Computed values

DFT (r2SCAN) predicts that CuGaLaO5Sr in Cm (remark: without LO-TO splitting) has an ω_max(Γ) of 690 cm^-1.
hybrid DFT (HSE06) predicts that Sn on Si's site in amorphous Hf2Si2O5N2 (mean over sites) (remark: this method missed its lab check in oxides; a learned potential made the glass; often inside a band) has a vertical transition level (-1 → -2) relative to the valence band maximum of 3.89 eV and an unrelaxed charge transition level, energy below E_CBM, -1 → -2 in the -1 geometry of 0.49 eV.
r2SCAN+rVV10 predicts that the (10-110) surface of NbS2 in R-3m (ending in half a plane of S over Nb) has a specific surface energy of 0.4 J/m2.
r2SCAN+rVV10 gives Br8NpPb2Rb in P2/m an absolute local spin moment on Np including SOC of 3.62 Bohr magnetons and a net spin moment with SOC of 3.88 μB per formula unit.
hybrid DFT (HSE06) gives B2Br2H6 in P-1 a calculated minimum direct band gap of 5.20 eV and a calculated E_gap with SO coupling of 5.13 eV.
r2SCAN+U gives barium nickel vanadate (BaNi2V2O8) in R-3 (at 300 K) a median mean free path of heat carriers of 20 nm, a median heat-carrier speed of 2.6 km/s and a median relaxation time of heat-carrying phonons of 7.1 ps.
HISS predicts that Na3Bi in P-3c1 has a calculated maximum gap around the Fermi energy of 0.484 eV and a calculated HOMO-LUMO energy gap ΔE_HL of 0.484 eV. Experiment gives Na3Bi (monolayer (single triple layer), (001) oriented, P63/mmc) a band gap of 0.44 eV (monolayer, film, 5 K, scanning tunnelling spectroscopy).
r2SCAN+rVV10 gives BiBr6KMg in P312 a volume of 34 Å³ per atom.